Simulation summary

LAK predicts that anatase O2Ti (ε_[100] = -1%, uniaxial) has a calculated minimum direct band gap of 3.011 eV. Experiment gives unstrained O2Ti (anatase, I41/amd) a smallest direct gap of 3.5 eV.

HSE predicts that O5Ta2 [Cmmm, No. 65] (optimized from a Cmmm geometry) has a calculated minimum direct band gap of 4.288 eV. In experiments on O5Ta2 (Amm2), the band gap is 4.0 eV (powder, diffuse reflectance).

HSE06+D3(BJ) predicts that Sn2H2Cl4 [P21/c] has a calculated minimum direct band gap of 4.474 eV and a hole eff. mass (directional harmonic avg.) of 1.930 m0.

SOGGA11 gives BrClFH3Pb [Pnma, No. 62] (at 2 GPa) a calculated minimum direct band gap of 2.832 eV.

HSE predicts that Ru2Ge3 [P-4c2] has a calculated minimum direct band gap of 0.779 eV. In experiments on it, the band gap is 0.34 eV (high-temperature, thermal gap).

optB88-vdW predicts that CdHg2BeS4 [Cm] has a calculated minimum direct band gap of 0.575 eV.

GGA-PBEsol gives CsInNbTe4Tl [I222, No. 23] a calculated minimum direct band gap of 1.128 eV.

TASK predicts that RbTlPb2Cl6 [R3] has a calculated minimum direct band gap of 4.355 eV.

r2SCAN+rVV10 predicts that Ga3Al3P4Sb2 [P3m1] (on the lattice of Ga3Al3P4As2) has a calculated minimum direct band gap of 0.407 eV.

HISS gives C4H6Cl10Ge4 [P-1] (+0.5% uniaxial strain along [010]) a calculated minimum direct band gap of 6.012 eV.

HSE gives AgO3Se [P21/m, No. 11] (under biaxial strain of +4.5% in the (001) plane, other dimensions fixed) a calculated minimum direct band gap of 2.388 eV, an energy difference ΔE with respect to the unstrained lattice of 20.00 meV atom⁻¹ and a mean in-plane stress σ∥ (positive = tensile) of 4.850 GPa.

evGW0@PBEsol predicts that ordered Mg0.25Zn0.75S [P-43m, No. 215] has a calculated minimum direct band gap of 3.730 eV. In the lab, Mg0.25Zn0.75S (alloy, P63mc) shows a band gap of 3.95 eV (film, 300 K, optical transmission).

HSE predicts that CdHgZn2S4 [Cm] (at 2 GPa) has a calculated minimum direct band gap of 2.077 eV.

HISS gives S3Se2TeZn6 [P3m1, No. 156] a calculated minimum direct band gap of 1.662 eV and a hole eff. mass (directional harmonic avg.) of 0.327 m0.

r2SCAN+D3(BJ) predicts that C22H12Te4 [P-1, No. 2] has a calculated minimum direct band gap of 1.094 eV.

HSE gives Br6RbV [F-43m, No. 216] (fixed CsVBr6 cell) a calculated minimum direct band gap of 1.467 eV and a median energy of optical excitations of 3.967 eV.

GGA-PBEsol predicts that In2S3 [Imm2, No. 44] (ε_[100] = +2%, uniaxial) has a calculated minimum direct band gap of 0.764 eV. Measurements on unstrained In2S3 (β, I41/amd) find a smallest direct gap of 2.03 eV (300 K, optical).

HSE predicts that B2GaIn4P7 [Imm2, No. 44] (biaxial ε∥ = +3%, (010) plane) has a calculated minimum direct band gap of 1.110 eV and a median energy of optical excitations of 4.836 eV.

HSEsol gives a (001)-oriented film of CsNaS2Zn (≈8-Å-thick layer, indices in the ordered crystal's lattice basis) a calculated minimum direct band gap of 3.035 eV.

GGA-PBEsol predicts that Ag2NiO4Pt [P2/m, No. 10] (ε_[010] = +1.5%, uniaxial) (remark: doubtful: the gap is so narrow that the bands may be crossed or inverted) has a calculated minimum direct band gap of 0.481 eV.

WC predicts that PbS6SnSr4 [C2/m, No. 12] has a calculated minimum direct band gap of 1.877 eV.

HISS gives Ge5Se5SnTe [P3m1, No. 156] a calculated minimum direct band gap of 0.944 eV.

r2SCAN+rVV10 predicts that Bi3GaS3Te3 [Pm, No. 6] has a calculated minimum direct band gap of 0.870 eV.

DD-r2SCANH gives ordered Cd0.5Zn0.5Te [R3m, No. 160] (+6.75% shear deformation between [1-100] and [0001]) a calculated minimum direct band gap of 1.677 eV.